rhombohedral Al1 O3 Ti1 (R32) by hybrid DFT (HSE06) → theoretical direct band gap 1.63 eV
δ-Al3Ni2 (P-3m1) by DFT (PBEsol) → lattice parameter along the a axis 4.003 Å, unit-cell edge length c 4.860 Å, ρ 4.883 g cm⁻³, mean nearest-neighbour (NN) spacing 2.418 Å, shortest Ni nearest-neighbour distance 2.417 Å, longest Ni–neighbour distance in the first coordination sphere 2.710 Å; vs measured: a = 4.04 Å (δ, hP5), density 4.76 g/cm³ (hexagonal)
Be2Al7C (P-3m1) by DFT (r2SCAN) → ρ 2.68 g cm⁻³, E_compound − E_competing phases 122 meV atom⁻¹, cohesive energy 4.00 eV atom⁻¹, DOS at E_F 0.29 per eV per atom
orthorhombic ordered In0.4Ga0.2Al0.4Sb(100) slab (Imm2), 9.1 Å thin film by DFT (PBEsol) → surface ionization potential 4.64 eV
cubic Au3 Ba4 (I-43d) by a learned potential, at 300 K with vibrations, on a structure that the potential relaxed and DFT didn't → finite-temperature volume V at 300 K (MLIP, vibrations included) 35.88 Å3/atom
tetragonal AuI (gold monoiodide) (P42/ncm) by r2SCAN+rVV10, averaged at 300 K → average effective mass of holes 0.60 mₑ
tetragonal Be2 Cu1 Pt1 (P4/mmm) by linear response in r2SCAN → λ_ep (r2SCAN) 0.63
orthorhombic Fe1 S1 Se1 (Pmn21) by GW (G0W0@PBEsol) → theoretical bandgap 0.76 eV
monoclinic Hf1 S1 Se1 (C2/m), 2D form, 2-layer stack by PET-OMat-S+D3(BJ) (machine-learned potential) → cleavage energy E_cl 0.41 J/m²
orthorhombic Cu1 F6 Hg1 Rb1 (Cccm) by DFT (r2SCAN) → theoretical direct band gap 0.75 eV
monoclinic Li3 Mg1 Np1 O6 (C2) by DFT (r2SCAN) → theoretical bandgap 1.23 eV
ScRh2B2C (I4/mmm) by DFT (r2SCAN) → ρ 6.71 g cm⁻³, E_compound − E_competing phases 124 meV atom⁻¹, cohesive energy 6.34 eV atom⁻¹, DOS at E_F 0.34 per eV per atom
cubic BaF2 (Fm-3m) by DFT (PBEsol) (remark: without LO-TO splitting) → highest phonon wavenumber at q = 0 (without LO–TO splitting) 243 cm-1; vs measured: highest zone-centre phonon 240.9 cm⁻¹ (fluorite, single crystal, 300 K, Raman spectroscopy)
rhombohedral ordered In0.5Al0.5P (R3m), uniaxial strain ε = -2.4% along [11-20] by HSE03 → theoretical bandgap 1.53 eV; vs measured: In0.5Al0.5P (alloy, F-43m): smallest direct gap 2.69 eV (film, 5 K)
orthorhombic Ge1 O8 Pb3 (Immm) by DFT (PBEsol) → theoretical bandgap 0.00 eV
monoclinic B1 Ca1 Na1 O3 (C2/m) by DFT (r2SCAN) → cell volume per atom 12.3 Å3/atom